DFT results

LaNi2Sb2 (lanthanum nickel antimonide) (P4/nmm) was studied in r²SCAN, where its lanthanum electric field gradient (Vzz) equals 1.61 ×10²¹ V/m², its EFG asymmetry (La) equals 0.00, its La NQCC (absolute value) equals 8.03 MHz and its maximum lanthanum nuclear quadrupole resonance (NQR) frequency equals 1.72 MHz.
iseite (Mn2Mo3O8) was studied in SCAN, where its spin moment at the Mn site equals 4.06 Bohr magnetons and its spin moment at the Mo site equals 0.01 Bohr magnetons. Experimentally, Mn2Mo3O8 (P63mc) has an ordered moment of 4.2 μB (for Mn, 2 K, neutron powder diffraction).